DFT results

Calculations on Cs3LaSm2Te6 (space group C2/m) with r²SCAN+rVV10 yield a hole mass along the a-axis of 0.47 m_0, a m_h* along b of 0.47 m_0 and a m_h* (⊥ ab plane) of 2.7 m_0.
Calculations on Ga2In5P3Sb4 (space group Cm, No. 8) with r²SCAN+D3(BJ) yield a calculated highest occupied to lowest unoccupied eigenvalue gap of 0.000 eV.
With r²SCAN+rVV10, we obtain for Sr3CaY3Se8 (space group R-3m) a formation energy of -2.25 eV/atom.
Calculations on intermetallic CrAuSn4 (space group P4/mcc, No. 124) with r2SCAN meta-GGA yield a chromium 3d density of states at the Fermi energy per eV per chromium atom of 0.66, a gold 5d density of states at the Fermi energy per eV per gold atom of 0.070, a tin 5s density of states at the Fermi energy per eV per tin atom of 0.070 and a tin 5p density of states at the Fermi energy per eV per tin atom of 0.29.
Calculations on intermetallic Cr4Mn5 (space group I4/mmm, No. 139) with r2SCAN meta-GGA yield a shortest Cr–Cr distance of 2.63 Å and a shortest Mn–Mn distance of 2.63 Å.
Calculations on Se on Bi's site in BiSb3Se6 (space group P21/m) with r²SCAN+rVV10 with HSE06 band edges (remark: further charges may be stable) yield a (+/−) thermodynamic transition level above the valence band edge of 0.02 eV and a (+/−) thermodynamic transition level below the conduction band edge of 0.80 eV.
Calculations on intermetallic MoRh2Ir (space group Cmcm, No. 63) with r2SCAN meta-GGA yield a reflectivity (450 nm) of 69 %, a reflectivity (550 nm) of 66 %, a reflectivity (633 nm) of 65 % and a reflectivity (650 nm) of 65 %.
Calculations on Sc2GeO5 (space group C2/c) with r2SCAN meta-GGA yield a shear modulus G of 67 GPa and an E of 176 GPa.
With r2SCAN meta-GGA, we obtain for M-yttrium orthotantalate a C46 of -5.9 GPa.
Calculations on the gold zinc germanide AuZnGe (space group F-43m, No. 216) with r2SCAN meta-GGA (remark: without LO-TO splitting) yield a highest-frequency Γ mode without LO–TO splitting of 153 cm⁻¹.
With HSE06 hybrid DFT, we obtain for Mn2Li2OF6 (space group P-1, No. 2) a magnitude of the largest Mn magnetic moment within atomic spheres of 3.31 μB and a magnitude of the largest F magnetic moment within atomic spheres of 0.10 μB.
Calculations on Sr6Bi2Al12O27 (space group R3) with HSE06 hybrid DFT yield a calculated minimum direct energy gap of 4.76 eV, a calculated E_gap with SO coupling of 4.21 eV and a calculated smallest direct gap including spin–orbit coupling (SOC) of 4.21 eV.
With r²SCAN + spin-orbit coupling, we obtain for electrons in BaH2TeO2F4 (space group Pmn21) (remark: The electrons are so heavy that they may hop rather than move in bands, which the calculation assumes) a maximum S²σ/τ at 300 K of 14 ×10¹⁰ W/(m K² s), a maximum S²σ/τ at 600 K of 18 ×10¹⁰ W/(m K² s) and a maximum S²σ/τ at 900 K of 18 ×10¹⁰ W/(m K² s).
With r²SCAN+rVV10, we obtain for orthorhombic Ag2O3 (010) with an orthorhombic FeAs2 (010) overlayer a work of separation W_sep of 4.41 J m⁻², a minimum interfacial distance of 1.67 Å and an interfacial dipole of -1.16 eV.
Calculations on CdCuAgSiTe4 (space group I-4, No. 82) with HSE06 hybrid DFT yield a calculated E_gap of 1.16 eV.
With r2SCAN meta-GGA, we obtain for LaPdSn3 (space group Pmn21) a reflectivity (450 nm) of 60 %, a reflectivity (550 nm) of 60 %, a reflectivity (633 nm) of 60 % and a reflectivity (650 nm) of 60 %.
With r2SCAN meta-GGA, we obtain for YPt4ZnAl2 (space group R-3m) a N(E_F) with SOC of 0.33 per eV per atom and a SOC-corrected cohesive energy of 5.17 eV/atom.
With r2SCAN meta-GGA, we obtain for the chromium boride Cr5B3 (space group I4/mcm, No. 140) a bulk resistivity times mean free path along the axis where the product is largest of 8.88 ×10⁻¹⁶ Ω m².
With r²SCAN+U shifted to the HSE06 gap, we obtain for CoSn2F11 (space group Ibam) a lowest photon energy with direct absorption coefficient α_dir ≥ 1 μm⁻¹ of 3.30 eV, a calculated excess of the optical onset over the energy gap of 0.09 eV, a lowest photon energy with direct absorption coefficient α_dir ≥ 10 μm⁻¹ of 4.57 eV, an α_dir(589 nm) of 0.00 per μm and a maximum theoretical PV efficiency for a 0.5-micrometer-thick absorber (direct absorption only) of 1.6 %.
Calculations on the magnesium aluminum selenide Mg3Al2Se6 (space group R3, No. 146) with DFT (PBEsol) yield a calculated E_gap of 2.09 eV.
With r²SCAN+rVV10, we obtain for C18H42B20 (space group P-1, No. 2) a NN C–H separation of 1.09 Å, a NN H–B separation of 1.18 Å and a shortest C–C distance of 1.21 Å.
Calculations on an O-for-S substitution in NaCl-type scandium monosulphide (1 in every 16 substituted) with HSE06 hybrid DFT yield a density of electronic states g(E) within roughly 0.4 eV on either side of the Fermi level of 0.446 states/eV per atom.
Calculations on AgBS2 (space group I-42d, No. 122) (-3% biaxial strain parallel to (001)) with r2SCAN meta-GGA yield a calculated E_gap of 2.34 eV.
Calculations on the barium bismuth indium sulfide Ba2BiInS5 (space group Cmc21, No. 36) with r2SCAN meta-GGA yield a formation energy of -1.50 eV/atom.
With r2SCAN meta-GGA, we obtain for Sc3TiP4 (space group Cmmm) an EFG tensor eigenvalue V_zz for Ti of 0.66 ×10²¹ V/m², a η of the EFG at Ti of 0.30, a Ti quadrupolar coupling constant C_Q (absolute value) of 3.97 MHz and a position of the highest-frequency peak in the titanium NQR spectrum of 0.843 MHz.
With r²SCAN+rVV10, we obtain for Fd-3m NdMg2(110) on P4/nmm LaCuOSe(100) a minimum interfacial distance of 2.28 Å and an interfacial dipole of 0.28 eV.
With r²SCAN+rVV10, we obtain for WBSe (space group R-3m, No. 166) a magnetic moment of 0.00 μ_B/atom.
With r2SCAN meta-GGA, we obtain for the beryllium aluminum boride BeAlB (space group F-43m, No. 216) a formation energy of -0.09 eV/atom.
With r2SCAN meta-GGA, we obtain for BaMg5Cu2 (space group Immm) a shear modulus G of 16.2 GPa, an E of 42.6 GPa, a Poisson ratio (ν) of 0.31, a volumetric mass density of 3.38 g/cm^3, a bulk modulus of elasticity of 37.4 GPa and a universal elastic anisotropy index of 1.0.
With r2SCAN meta-GGA, we obtain for Y2ScRhPd2Sn3 (space group Amm2) a N(E_F) with SOC of 0.37 per eV per atom.
With r2SCAN meta-GGA, we obtain for TiAu2 (space group I4/mmm) (-1.5% biaxial strain in the (110) plane) a V/N of 16.6 Å3/atom. Experimentally, unstrained TiAu2 (I4/mmm) has a volume of 16.74 Å³/atom (diffraction).
Calculations on the strontium calcium iron nitride SrCaFeN2 (space group C2/m, No. 12) (ε_[100] = -0.75%, uniaxial) with r2SCAN meta-GGA yield a V/N of 17.7 Å3/atom.